First-principles data

| crystal | symmetry | system | theory | remark | computed bandgap [eV] | measured |
|---|---|---|---|---|---|---|
| cubic perovskite BaNbO3 | Pm-3m | at 12 GPa | vdW-DF-cx | - | 0.00 | - |
| Li2Pd(SO4)2 | P-1 | - | HSE06 hybrid DFT | - | 3.67 | - |
| FeH2Cl2 | Cccm | - | r2SCAN+U+rVV10 | - | 2.84 | - |
| NiSeO2 | P1 | - | HSE06 hybrid DFT | - | 2.30 | - |
| Mo4VRu | P4/mmm | - | r2SCAN meta-GGA | - | 0.00 | - |
| YbHCl | P4/nmm | - | HSE06 hybrid DFT | - | 2.57 | - |
| 3R-tungsten disulphide | - | uniaxial strain ε = +1.2% along [11-20] | r2SCAN+D3(BJ) | - | 1.13 | unstrained WS2 (3R, R3m): optical gap 2.07 eV |
| Ni4Ir2In2C | P4/mmm | - | HSE06 hybrid DFT | - | 0.00 | - |
| orthorhombic inverse perovskite Ca3SiO | Pnma | - | GW (G0W0@r2SCAN) | - | 0.84 | band gap 0.87 eV (powder, diffuse reflectance) |
| CoWTeO6 | P2_12_12 | - | HSE06 hybrid DFT | - | 4.08 | - |
| ZrRu2Ge2 | I4/mmm | - | PBEsol+DMFT | - | 0.00 | - |
| Na2SnTeO6 | P-31c | - | HSE06 hybrid DFT | - | 4.28 | - |
| CsInTe2 | C2/c | - | r2SCAN0 | - | 3.22 | CsInTe2 (I4/mcm): band gap 2.16 eV |
| pyrite iron(II) disulfide | Pa-3 | - | HSE06 hybrid DFT | - | 2.30 | - |
| Li2PbF6 | P-31m | (11-20) surface, 5.0 Å film | HISS | - | 5.68 | - |
| PtSeO4 | Cmcm | under 7.5 GPa pressure | DD-RSH-CAM | doubtful: the step to a band edge, which was taken from another method's bands, may not hold here | 2.23 | - |
| half-Heusler NdPdBi | - | - | r2SCAN+rVV10 | 4f levels left out | 0.23 | - |
| Mg2SeTe | R-3m | uniaxial strain ε = +0.5% along [1-100] | DD-RSH-CAM | - | 1.19 | - |
| NaMn2Te4 | R-3m | - | HSE06 hybrid DFT | - | 0.00 | - |
| Ba2OTe | P4/nmm | - | LDA (VWN) | - | 1.73 | optical gap 2.93 eV (for light polarised perpendicular to c, at an unstated temperature, by optical absorption, on a thin flake of a single crystal) |
| Ag2CdGeSe4 | P-42m | - | HSE06 hybrid DFT | - | 0.67 | - |
| BeHg5Se4Te2 | P3m1 | - | r2SCAN+SOC | doubtful: so small a gap may close between the k-points | 0.10 | - |
| Ni2Cu2Al3 | I4mm | - | PBEsol+DMFT | - | 0.00 | - |
| NiPdO3 | Imm2 | - | HSE06 hybrid DFT | - | 0.90 | - |